{"formula": "tetragonal potassium tungsten oxide (K4WO5)", "sg": "I4, tetragonal", "xc": "HSE06+BSE", "exciton binding energy (lowest direct state) [eV]": 1.625, "lowest dipole-allowed exciton energy [eV]": 3.673, "refractive index n at 589 nm with electron-hole interaction": 1.827}
{"formula": "orthorhombic B5F3O7Pb", "sg": "Cmc2_1, orthorhombic", "xc": "r2SCAN shifted to the HSE06 gap", "E_onset (direct absorption, α = 1/μm) [eV]": 7.37, "calculated onset–gap separation (E_onset − E_gap) [eV]": 0.19, "E_onset (direct absorption, α = 10/μm) [eV]": 7.39, "α_direct at λ = 589 nm [per μm]": 0.00, "ideal solar cell efficiency for a 0.5 μm thick absorber with direct absorption only [%]": 0.0}
{"formula": "MnPt0.75Ir0.25", "sg": "P4/mmm, tetragonal", "case": "statistically disordered mixed crystal", "xc": "r2SCAN", "site-averaged size of the atomic-sphere spin moment on manganese [μB]": 3.93}
{"formula": "rhombohedral intermetallic La4Zn3", "sg": "R-3m, rhombohedral", "xc": "r2SCAN", "interband ε2 at 3 eV": 8.1, "interband ε2 at 5 eV": 4.5}
{"formula": "monoclinic lithium actinium uranium oxide (LiAcUO5)", "sg": "C2/c, monoclinic", "xc": "r2SCAN shifted to the HSE06 gap", "refractive index n for 589 nm light polarised at 13° to the c axis": 1.95, "refractive index for 589 nm light polarised parallel to the b-axis": 2.03, "refractive index for 589 nm light polarised at an angle of 31° to the a-axis": 2.08}
{"formula": "rhombohedral Ni3Se2 (10-11) on a cubic CoO (100) substrate", "xc": "r2SCAN+rVV10", "shortest nearest-neighbour distance across the interface [Å]": 2.63, "interfacial dipole shift [eV]": 0.902}
{"formula": "orthorhombic intermetallic Pt3Zn5", "sg": "Cmmm, orthorhombic", "xc": "r2SCAN", "elastic stiffness constant C44 [GPa]": 41.5, "elastic stiffness constant C55 [GPa]": 87.6, "elastic stiffness constant C66 [GPa]": 74.1}
{"formula": "tetragonal manganese aluminum boride", "sg": "P4/mbm, tetragonal", "xc": "r2SCAN", "interband ε2 at 3 eV": 13, "interband ε2 at 5 eV": 13}
{"formula": "monoclinic ordered Sn0.75Ge0.25S", "sg": "Pm, monoclinic", "case": "on the lattice of Sn3GeSe4", "experiment": "Sn0.75Ge0.25S (Pnma): smallest direct gap 1.31 eV (nanostructure, diffuse reflectance)", "xc": "HSE06", "calculated Eg (direct) [eV]": 1.985}
{"formula": "monoclinic rubidium silver manganese chloride (RbAgMnCl6)", "sg": "C2, monoclinic", "xc": "r2SCAN+U+rVV10", "E_form [eV/atom]": -1.21}
{"formula": "rhombohedral AcILiN", "sg": "R3m, rhombohedral", "xc": "r2SCAN+rVV10", "5p-projected electron count per I site in the occupied bands": 5.4, "centroid of the occupied I 5p PDOS (E_VBM = 0) [eV]": -3.30}
{"formula": "Zn2TiO4", "sg": "C2/m", "xc": "r2SCAN", "bulk/shear modulus ratio": 1.55, "P-wave velocity VP [km s⁻¹]": 5.41, "transverse sound velocity [km s⁻¹]": 3.18, "Debye sound velocity vD [km s⁻¹]": 3.53, "Debye temperature [K]": 469, "κ_min [W m⁻¹ K⁻¹]": 1.3}
{"formula": "wurtzite gallium nitride", "sg": "P6_3mc, hexagonal", "case": "O at the N position neighboring C at the N position (O_{N}–C_{N})", "xc": "HSE06", "remark": "the host may rearrange around C_N(+3)", "complex binding energy (Fermi energy at the valence band edge, positive if bound) [eV]": -0.20}
{"formula": "Mg6MnGa2", "sg": "P-62m", "xc": "MS1", "remark": "not the ground state; doubtful: it includes the strain energy of another functional's geometry", "E_form [eV/atom]": -0.02}
{"formula": "amorphous GeTeS (atomic ratio Ge:Te:S = 40:37:23)", "xc": "r2SCAN+rVV10", "remark": "a learned potential made the glass", "average Born dynamical charge of germanium [e]": 2.28, "average Born dynamical charge of sulfur [e]": -2.19, "average Born dynamical charge of tellurium [e]": -1.12}
{"formula": "c-BN (110) on a cubic Cu3TaS4 (110) substrate", "xc": "r2SCAN+rVV10", "work of interfacial separation [J/m²]": 0.587, "shortest nearest-neighbour distance across the interface [Å]": 1.92, "interfacial dipole shift [eV]": 0.668}
{"formula": "tetragonal magnesium palladium antimonide (Mg4Pd15Sb)", "sg": "P4/mmm, tetragonal", "xc": "r2SCAN", "Fermi-level DOS projected onto Pd 4d orbitals (per eV per Pd atom)": 0.84, "Fermi-level DOS projected onto Sb 5s orbitals (per eV per Sb atom)": 0.040, "Fermi-level DOS projected onto Sb 5p orbitals (per eV per Sb atom)": 0.32}
{"formula": "monoclinic barium ytterbium americium oxide (Ba2YbAmO6)", "sg": "C2/m, monoclinic", "xc": "r2SCAN", "5p-projected electron count per Ba site in the occupied bands": 5.9, "centroid of the occupied Ba 5p PDOS (E_VBM = 0) [eV]": -11.33, "5d-projected electron count per Yb site in the occupied bands": 1.3, "centroid of the occupied Yb 5d PDOS (E_VBM = 0) [eV]": -2.96, "4f-projected electron count per Yb site in the occupied bands": 13, "centroid of the occupied Yb 4f PDOS (E_VBM = 0) [eV]": -1.49}
{"formula": "tetragonal Cl2FRb", "sg": "P4/mmm, tetragonal", "case": "+1% uniaxial strain along [100]", "xc": "vdW-DF-C09", "calculated Eg (direct) [eV]": 2.046}
{"formula": "TmAgSe2", "sg": "P212121", "case": "Zr on Tm's site", "xc": "r2SCAN with HSE06 band edges", "number of unpaired non-4f electrons (q = +1)": 0.00, "number of unpaired non-4f electrons (q = 0)": 1, "number of unpaired non-4f electrons (q = -1)": 2}
{"formula": "hexagonal intermetallic Zr3Co2PtAl3", "sg": "P-62m, hexagonal", "xc": "r2SCAN", "highest spin moment in any atom-centred sphere [μB]": 1.13, "average spin splitting in the highest 1 eV of occupied states [eV]": 0.014, "mean spin-splitting energy over the first 1 eV of the unoccupied bands [eV]": 0.007, "maximum current spin polarization [%]": 0.0, "energy difference E_non-AM − EAM between the most stable non-altermagnetic and altermagnetic orders [meV per magnetic atom]": 18}
{"formula": "tetragonal MgF2 (110)/tetragonal InGaSb2 (100) [zincblende (110)] heterojunction", "xc": "r2SCAN+rVV10 with HSE06 band edges", "valence band offset ΔEv (positive if lower in InGaSb2) [eV]": -6.76, "conduction band offset ΔEc (positive if lower in InGaSb2) [eV]": 2.76}
{"formula": "cubic rubidium tin sulfide (Rb4SnS4)", "sg": "P-43n, cubic", "xc": "r2SCAN+rVV10", "mean Rb Bader volume [Å³]": 30.0, "mean Sn Bader volume [Å³]": 16.7, "mean S Bader volume [Å³]": 41.0}
{"formula": "tetragonal strontium lead chloride (SrPbCl4)", "sg": "P4/mmm, tetragonal", "xc": "r2SCAN", "mean atomic volume [Å3/atom]": 28.6}
{"formula": "monoclinic iodine pentoxide", "sg": "P2_1/c, monoclinic", "xc": "HSE06", "calculated lowest direct bandgap [eV]": 4.09, "calculated band gap in the presence of spin-orbit coupling [eV]": 3.94, "calculated minimum vertical band gap in the presence of SOC [eV]": 4.00}
{"formula": "amorphous Si20.1B8.6Ca6.7Al1.9O62.7", "xc": "r2SCAN with HSE06's shift", "remark": "a learned potential made the glass", "calculated Eg (Tauc) [eV]": 7.038, "refractive index at 633 nm": 1.540}
{"formula": "orthorhombic intermetallic LaPd2Al3", "sg": "Cmcm, orthorhombic", "xc": "r2SCAN", "bandwidth of hyperbolic dispersion [eV]": 0.00, "mean ε2 over 800–2500 nm (interband only, no Drude term)": 32}
{"formula": "BiSbSe3", "sg": "C2/m", "xc": "HSE06+D3", "unit-cell edge length a [Å]": 14.75, "b lattice parameter [Å]": 3.977, "length of lattice vector c [Å]": 9.875, "mass per unit volume [g cm⁻³]": 6.534, "mean nearest-neighbor separation [Å]": 2.649, "β angle of the conventional unit cell [deg]": 94.97}
{"formula": "orthorhombic tantalum oxytrifluoride", "sg": "Cmcm, orthorhombic", "case": "at 600 K", "xc": "r2SCAN+rVV10", "phonon thermal conductivity parallel to c [W m⁻¹ K⁻¹]": 5.0}
{"formula": "MgS–ZnCdS (37.5% Zn) heterointerface, strained to GaAs (001)", "xc": "HSE06 + SOC", "conduction band offset ΔEc (positive if lower in MgS) [eV]": -1.16, "valence band offset ΔEv (positive if lower in Zn0.375Cd0.625S) [eV]": -0.948, "calculated band gap of MgS [eV]": 4.53, "calculated band gap of Zn0.375Cd0.625S [eV]": 2.43}
{"formula": "monoclinic manganese iron carbide (Mn2FeC)", "sg": "P2_1/c, monoclinic", "xc": "r2SCAN", "magnetization M [μB/atom]": 0.51}
{"formula": "triclinic C10H9BrN4S", "sg": "P-1, triclinic", "xc": "r2SCAN+rVV10", "2p-projected electron count per C site in the occupied bands": 2.7, "centroid of the occupied C 2p PDOS (E_VBM = 0) [eV]": -5.26, "1s-projected electron count per H site in the occupied bands": 0.7, "centroid of the occupied H 1s PDOS (E_VBM = 0) [eV]": -6.11, "2p-projected electron count per N site in the occupied bands": 3.1, "centroid of the occupied N 2p PDOS (E_VBM = 0) [eV]": -5.24}